Computed values

monoclinic InTl3K2Br6 (space group C2/m, monoclinic) by r2SCAN+rVV10 → volume 36 Å³/atom
monoclinic C16H16FNO3 (space group P2_1, monoclinic) by r2SCAN+rVV10 → volume 9 Å³/atom
rhombohedral ordered In0.2Ga0.8P0.6As0.4 (space group R3m, rhombohedral), at 1.5 GPa by SevenNet-0 (machine-learned potential) → volume 22 Å³/atom
cubic GaFeMn6N2 (space group Fm-3m, cubic) by r2SCAN meta-GGA → volume 12 Å³/atom
orthorhombic Bi2CoZr2Hf4 (space group Amm2, orthorhombic) by DFT (PBEsol) → volume 21 Å³/atom
BaAg2SiO3Se (space group Cmm2), +1% biaxial strain in the (100) plane by DFT (PBEsol) → volume 18 Å³/atom
orthorhombic MnLiPo2 (space group Pnnm, orthorhombic) by r2SCAN meta-GGA → volume 26 Å³/atom
monoclinic MoBa3O6 (space group C2/m, monoclinic), +1% biaxial strain in the (010) plane by r2SCAN meta-GGA → volume 17 Å³/atom
orthorhombic alumina (Al2O3) (space group Pna2_1, orthorhombic), no spin by r2SCAN meta-GGA → volume 9 Å³/atom [lab value: Al2O3 (Pna21): volume 8.97 Å³/atom (diffraction)]
orthorhombic Al5O3N3 (space group Pmm2, orthorhombic) by r2SCAN meta-GGA → volume 11 Å³/atom
NaCl-type lanthanum antimonide by optB86b-vdW → volume 34 Å³/atom [lab value: volume 34.17 Å³/atom (diffraction)]
triclinic Cu3Ge4O12H2 (space group P-1, triclinic) by r2SCAN+U+rVV10 → volume 11 Å³/atom
trigonal AgPdV2S4 (space group P312, trigonal) by r2SCAN meta-GGA → volume 16 Å³/atom
monoclinic ordered Bi2Te0.5S2.5 (space group C2/m, monoclinic) by r2SCAN+rVV10 → volume 30 Å³/atom
tetragonal PbCa3S4 (space group P4/mmm, tetragonal) by rev-vdW-DF2 → volume 24 Å³/atom
triclinic Mo4La3O16F (space group P-1, triclinic) by r2SCAN meta-GGA → volume 16 Å³/atom
tetragonal Pt3IrSr2Ge4 (space group P-4m2, tetragonal) by r2SCAN meta-GGA → volume 19 Å³/atom
tetragonal Sn2GaCuBa (space group I4mm, tetragonal) by optB86b-vdW → volume 25 Å³/atom
tetragonal PdTi (space group P4/nmm, tetragonal) by DFT (PBEsol) → volume 15 Å³/atom [lab value: PdTi (Pm-3m): volume 16.08 Å³/atom (diffraction)]
trigonal ordered Mo1.5W0.5TiC3 (space group P-3m1, trigonal) by DFT (PBEsol) → volume 10 Å³/atom
rhombohedral Bi2SbS (space group R-3m, rhombohedral) by r2SCAN meta-GGA → volume 29 Å³/atom
tetragonal ordered IrGa0.8Al0.2 (space group P4/mmm, tetragonal) by r2SCAN meta-GGA → volume 14 Å³/atom
NaTiSe2 (space group R-3m) by r2SCAN meta-GGA → volume 21 Å³/atom
monoclinic Sc4CN (space group P2/m, monoclinic) by r2SCAN meta-GGA → volume 17 Å³/atom